Computed values

crystal & symmetry & system & method & remark & result & measured \\
\hline
GeAsTe2 & No. 47 & (001) face, terminated by GeTe over AsTe and, on the other side, terminated by AsTe over GeTe & r2SCAN+rVV10 & - & mean surface energy 0.39 J/m²; mean tensile surface stress averaged over directions 0.4 N/m & - \\
C11H8N2S & P21 & - & r2SCAN+rVV10 & - & electrons per atom (filled shells, S 3p) 3.8; band centre from the valence band top (filled shells, S 3p) -3.59 eV & - \\
Zr2Ni2GaSb & No. 122 & - & DFT-r2SCAN & - & electron density of states mass 1.4 m_e; effective density of conduction states at 300 K 4.3e+19 per cm³; distance to the next conduction band 0.00 eV; hole mass 1.4 m_e; hole density of states mass 5.5 m_e; effective density of valence states at 300 K 3.2e+20 per cm³ & - \\
TlAlGeS3 & No. 11 & Mn at the Ge position & r2SCAN with HSE06 band edges & further charges may be stable & unpaired electrons (charge 0) 5; unpaired electrons (charge -2) 5 & - \\
amorphous Si4O5N2 & - & Br on O's site & DFT-HSE06 & this method failed its lab check in oxides; a learned potential made the glass; HSE06 spreads holes too much in silica; the carrier often lies away from the defect & standard deviation over sites of the transition level above valence band (+1/0) 0.70 eV & - \\
Co2(TeO3)F2 & No. 62 & - & r2SCAN+U & - & field gradient Vzz (F) -5.58 ×10²¹ V/m²; field gradient's asymmetry (F) 0.60 & - \\
SrMn(SeO4)2 & No. 148 & - & r2SCAN+U & - & mean Bader charge (Sr) 1.72 e; mean Bader charge (Mn) 1.64 e; mean Bader charge (Se) 2.93 e; mean Bader charge (O) -1.15 e & - \\
Sr2Ni3IrAs4 & No. 115 & - & DFT-r2SCAN & - & net moment 0.00 μB per atom & - \\
Li2VOF4 & No. 9 & - & r2SCAN+U & - & mean Bader charge (Li) 0.92 e; mean Bader charge (V) 2.30 e; mean Bader charge (O) -1.01 e; mean Bader charge (F) -0.78 e & - \\
Heusler-type Mn3Si & - & +1% biaxial strain parallel to (001) & DFT (LDA) & - & volume 10.4 Å³ per atom & unstrained Mn3Si (Fm-3m): volume 11.67 Å³/atom (diffraction) \\
GdAl & Pbcm & - & DFT-r2SCAN & - & states at the Fermi level 0.58 per eV per atom & - \\
SrSe(100)/HgCdTe2(001) [zincblende (100)] & - & - & r2SCAN+rVV10 with HSE06 band edges & - & valence offset (film less substrate) -0.81 eV; conduction offset (film less substrate) 1.70 eV & - \\
CuIn2Se3I & No. 8 & - & r2SCAN+rVV10 shifted to the HSE06 gap & - & refractive index at 589 nm (along b) 2.91; refractive index at 589 nm (perpendicular to the bc plane) 2.93; refractive index at 589 nm (along c) 3.11 & - \\
Rh2Zn4GeSi & No. 187 & - & DFT-r2SCAN & - & unscreened plasma energy of free electrons 5.69 eV; least unscreened plasma energy over polarisations 2.23 eV; lowest plasmon 17.62 eV; sunlight absorbed by an opaque piece 46 %; daylight through a 10 nm film 30 %; width of hyperbolic range 0.35 eV & - \\
Li2Mg3Si2 & No. 160 & - & DFT-HSE06 & - & computed band gap 0.38 eV & - \\
Sr2CeNpS6 & No. 14 & - & r2SCAN+rVV10 & - & field gradient Vzz (Sr) -3.79 ×10²¹ V/m²; field gradient's asymmetry (Sr) 0.57; quadrupole coupling size (Sr) 27.9 MHz; highest NQR line (Sr) 4.53 MHz & - \\